At the HSE06+D3(BJ) level, VTiMoS6 (No. 156) shows a net moment of 0.1 μB/atom.

At the DFT (r2SCAN) level, Na2ZnGeSe4 (No. 82) shows a net moment of 0.0 μB/atom.

At the DFT (r2SCAN) level, Pt4CuAl (No. 11) shows a net moment of 0.0 μB/atom.

At the DFT (r2SCAN) level, Ba4MgSbO8 (No. 65) shows a net moment of 0.1 μB/atom.

According to DFT (r2SCAN), Ba3MgTaNbO9 (No. 156) has a net moment of 0.0 μB/atom.

At the r2SCANh level, Cu3VSe2S2 (No. 35) shows a net moment of 0.0 μB/atom.

According to r2SCAN+rVV10, Cs2MgBr4 (No. 139) has a net moment of 0.0 μB/atom.

At the r2SCAN+rVV10 level, Cs8PdI6 (No. 221) shows a net moment of 0.0 μB/atom.

At the DFT (r2SCAN) level, Fe2Sb (I4/mmm) shows a net moment of 0.0 μB/atom.

According to r2SCAN+U, KMg2MoF8 (No. 12) has a net moment of 0.2 μB/atom.

According to DFT (r2SCAN), Na2Ru2Ge2B (No. 139) has a net moment of 0.0 μB/atom.

At the HSEsol level, Ag2Ga2Te3S (No. 5) shows a net moment of 0.0 μB/atom.

At the LDA+U level, H6VO3F3 (No. 160) shows a net moment of 0.2 μB/atom.

According to revPBE, Co2TiGa (Fm-3m) has a net moment of 0.3 μB/atom. Measurements on it find a saturation moment per atom of 0.1875 μB.

According to hybrid DFT (HSE06), CaLaMn4As4 (No. 123) has a net moment of 1.8 μB/atom.

At the r2SCAN+rVV10 level, an atomically thin sheet of OsReO6 (in-plane εxx = εyy = +0.8%) shows a net moment of 0.2 μB/atom.